Simulation summary

r2SCAN meta-GGA predicts that ReFe₄ in I4/mmm has an average volume per atom of 12 A^3/atom. r2SCAN meta-GGA predicts that YWN3 in R3c has an average volume per atom of 12 A^3/atom. r2SCAN+rVV10 gives MgZn₂Be₂Te₅ in P-4m2 an average volume per atom of 27 A^3/atom. r2SCAN+rVV10 predicts that K2MnTe2 in Ibam has an average volume per atom of 35 A^3/atom. Measurements on it find a volume of 36.25 Å³/atom (diffraction).